DFT results

Compound; Symmetry; System; Functional; Result; experiment
orthorhombic ordered Cu2Br0.5Cl2.5; Pmmn; -; r2SCAN+U; "absolute difference between majority- and minority-spin VBM energies 0.19 eV; opposite-spin CBM relative to the overall CBM 3.15 eV"; -
rhombohedral Zn3Cd2SSe4; R3m; (11-20)-plane biaxial strain: -1.5%; Stillinger-Weber (force field); "strain-induced change in total energy 4.211 meV per atom; mean biaxial stress (tension positive) -1.881 GPa"; -
Na5P3O10·6H2O; P-1; -; r2SCAN+rVV10; calculated minimum direct band gap 5.16 eV; -
monoclinic SnMn5O12; C2/m; at T = 300 K; r2SCAN+U+rVV10; "100 × F_cubic/F_harmonic at classical thermal displacements 13; four-phonon scattering as a percentage of all scattering of heat-carrying phonons 5"; -
tetragonal Pd3Sc2Y; P4/mmm; at a pressure of 10 GPa; HSE06; calculated electronic band gap 0.0 eV; -
orthorhombic RhNi5Cr2; Immm; -; r2SCAN; "free-carrier plasma energy without interband screening 4.96 eV; minimum unscreened ħω_p over polarizations 4.83 eV; negative of the ratio of the real to the imaginary part of the permittivity at 633 nm 0.35; solar absorptivity of the opaque material 31 %; visible light transmittance of a 10 nm film 18 %; spectral extent of optical hyperbolicity 0.00 eV"; -
monoclinic CrNaSi2O6; C2/c; -; r2SCAN+U and HSE06; "high-frequency dielectric constant 3.08; ionic part of the relative permittivity 3.97; index of refraction (n) 1.75; Δn 0.015; electronic zero-frequency reflectivity R(0) 0.075; clamped-ion polarisability 10.3 Å³ per formula unit"; refractive index = 1.744 (at 589 nm, least principal value)
orthorhombic ZrHfP2S2; Imm2; -; r2SCAN; "small-sphere absorption in water over the 400–700 nm range 5.2 μm²/μm³; small-sphere absorption in water over the 700–1350 nm range 5.8 μm²/μm³"; -
monoclinic V4Mg2O9; C2/c; -; r2SCAN+U; "partial DOS of V 3d states at E_F per eV and V atom 0.39; partial DOS of O 2p states at E_F per eV and O atom 0.050"; -
LiMnPO4; Pnma; -; r2SCAN+U; "energy above hull (E_hull) 0.0 meV per atom; mass density 3.46 g/cc"; density = 3.4 g/cm³ (theoretical (crystallographic) density)
orthorhombic VCrAgSe4; Imma; -; r2SCAN+rVV10; formation enthalpy -0.7 eV/atom; -
cubic ZnCoFeTa; F-43m; -; r2SCAN + spin-orbit coupling; "Fe orbital magnetic moment (spin quantization axis along c) 0.069 Bohr magnetons; Co orbital magnetic moment (spin quantization axis along c) 0.085 Bohr magnetons; orbital magnetic moment of cobalt with spins along the a axis 0.063 Bohr magnetons"; -
orthorhombic MgGeN2; Pca21; -; HSE06; calculated electronic band gap 4.1 eV; MgGeN2 (Pna21): band gap = 4.28 eV (film, optical transmittance)
anti-ThCr2Si2-type BiGd2O2; -; -; r2SCAN; "absolute value of the nuclear quadrupole coupling constant of bismuth 820 MHz; maximum bismuth nuclear quadrupole resonance (NQR) frequency 137 MHz; electric field gradient V_zz at O 0.84 ×10²¹ V/m²; oxygen electric field gradient (EFG) asymmetry parameter 0.03; absolute value of the nuclear quadrupole coupling constant of oxygen 0.522 MHz; maximum oxygen nuclear quadrupole resonance (NQR) frequency 0.157 MHz"; -
MAX-phase GaNb2C; -; -; r2SCAN; "partial DOS of Nb 4d states at E_F per eV and Nb atom 0.74; partial DOS of Ga 4s states at E_F per eV and Ga atom 0.003; partial DOS of Ga 4p states at E_F per eV and Ga atom 0.14; partial DOS of C 2p states at E_F per eV and C atom 0.066"; -
wurtsalt ZnZrN2; P3m1; -; HSE06; formation enthalpy -1.0 eV/atom; -